Computed values

We ran LDA on AgS2Y (C2/m) and found that its calculated smallest direct gap is 1.881 eV.
We ran HISS+SOC on Na2O4PTl (I-42m) and found that its calculated smallest direct gap is 5.008 eV.
When Cl4Sn (C2/c) (external pressure of 3 GPa) is calculated with rev-vdW-DF2, the calculated smallest direct gap is 2.479 eV.
We ran CAM-B3LYP on Be2Cd2S3Se (Amm2) (external pressure of 7.5 GPa) and found that its calculated smallest direct gap is 5.524 eV.
We ran r²SCAN on Ca4BiSe2I (I4/mmm) and found that its calculated smallest direct gap is 1.450 eV.
When arsenopyrite AsFeS (external pressure of 1.5 GPa) is calculated with LDA (remark: doubtful: the k-points may have missed a band edge, or a crossing of bands), the calculated smallest direct gap is 0.872 eV. When AsFeS (P21/c) at ambient pressure is measured, the band gap is 0.78 eV.
When scheelite LuO4V (-3.6% (110) biaxial strain) is calculated with LDA, the calculated smallest direct gap is 2.229 eV. Measurements on unstrained LuO4V (I41/amd) find a band gap of 3.79 eV (normal-incidence reflectance maximum).
We ran HSE on Au2NaO4P (I-42m) (remark: doubtful) and found that its calculated smallest direct gap is 0.826 eV.
We ran LDA on BiGaHf2Pt2 (I-42d) and found that its calculated smallest direct gap is 0.819 eV.
We ran r²SCAN on CdHgMg2Te4 (I-4) and found that its calculated smallest direct gap is 1.598 eV.
When Ga2InP2Sb (Imm2) is calculated with HSE, the calculated smallest direct gap is 0.875 eV.
We ran HSE03+SOC on O8SiSn3 (C2/m) and found that its calculated smallest direct gap is 3.000 eV.
When Br2FLa (P63/mmc) is calculated with LDA, the calculated smallest direct gap is 3.496 eV.
When Ag3Na3Sb2 (R-3m) is calculated with GGA-PBEsol (remark: doubtful: the gap is so narrow that the bands may be crossed or inverted), the calculated smallest direct gap is 0.452 eV.
We ran HSE on AlGa3Sb4 (P-43m) and found that its calculated smallest direct gap is 1.001 eV.
We ran r²SCAN on LiPRhSc (F-43m) and found that its calculated smallest direct gap is 1.223 eV.
When AlBNP (Pmc21) is calculated with HSE12s, the calculated smallest direct gap is 1.891 eV.
We ran LDA on zircon-type BiO4V and found that its calculated smallest direct gap is 2.468 eV.
We ran HSE on RbY2TlS4 (P-6m2) and found that its calculated smallest direct gap is 3.689 eV and its hole mass (harmonic mean over directions) is 0.973 m_e.
We ran HSE on SrO2 (Pa-3) and found that its calculated smallest direct gap is 5.249 eV.
When O4SiSn (P-421m) is calculated with DD-PBE0, the calculated smallest direct gap is 4.967 eV.
We ran GW (G0W0@r2SCAN) on AgTe2Y (P-421m) and found that its calculated smallest direct gap is 1.629 eV.
When Ga3AlP4 (P-4m2) is calculated with HSE, the calculated smallest direct gap is 2.306 eV.
We ran HSEsol on Br2Cl2H2LiRb (C2) (+1.2% strain applied along the [010] axis) and found that its calculated smallest direct gap is 5.578 eV.
We ran r2SCAN+rVV10 on SnBi4S7 (P-3m1) (+1.2% uniaxial strain along [11-20]) and found that its calculated smallest direct gap is 0.833 eV.
When Ca4SbSe2Cl (I4/mmm) is calculated with BLYP, the calculated smallest direct gap is 1.448 eV.
We ran r²SCAN on Ag2Se2Sr (P-3m1) and found that its calculated smallest direct gap is 0.973 eV.
We ran GGA-PBEsol on Cd5HgS4Te2 (P1) and found that its calculated smallest direct gap is 0.234 eV.
When AlC2CsS6 (R-3) is calculated with TASK, the calculated smallest direct gap is 1.605 eV.
When Cl6Cs2PbSr (Fm-3m) is calculated with PBEsol+D3, the calculated smallest direct gap is 4.141 eV.
When Ga6InP7 (R3m) (external pressure of 4 GPa) is calculated with HSE, the calculated smallest direct gap is 2.116 eV.
When As2In4PSb (I-4) is calculated with HSE, the calculated smallest direct gap is 0.447 eV.